Calculated properties

Compound  Space group  System  measured  Method  Result
1T-CCl$_{2}$Lu$_{2}$  No. 164  -  -  G0W0@r2SCAN (with r2SCAN's spin-orbit coupling added)  minimum vertical band gap from one-shot GW with spin-orbit coupling 1.95 eV; computed offset of the smallest direct gap above the band gap in G0W0 with SOC 0.10 eV
CsCu2Cl3  Cmcm  -  volume 26.35 Å³/atom (diffraction)  HSEsol  mean atomic volume 25.9 Å³ per atom
RhSi$_{2}$Y$_{2}$  No. 12  -  -  r²SCAN  mean atomic volume 19.6 Å³ per atom
NaN  I-4m2  -  -  r²SCAN  mean atomic volume 14.2 Å³ per atom
BaNi$_{2}$Si  No. 59  -  -  r²SCAN  calculated density 5.95 g cm⁻³; E$_{compound}$ − E$_{competing}$ phases -43 meV per atom; cohesive energy 4.47 eV per atom; density of states at the Fermi energy 0.41 per eV per atom
Co$_{5}$Hf  No. 186  -  -  r²SCAN  magnetization M 1.27 μB per atom
Cr$_{2}$O$_{5}$·H$_{2}$O  No. 1  -  -  r²SCAN  largest local moment 1.37 Bohr magnetons; saturation magnetic polarisation J$_{s}$ 0.00 T; E(lowest non-FM order) − E(FM) -5.7 meV per magnetic atom
CaCdS$_{3}$Zn  No. 156  +2% biaxial strain in the (0001) plane, other dimensions held  -  PBE  E$_{strained}$ − E$_{unstrained}$ 5.948 meV per atom; average of the two in-plane principal stresses (tension taken as positive) 1.977 GPa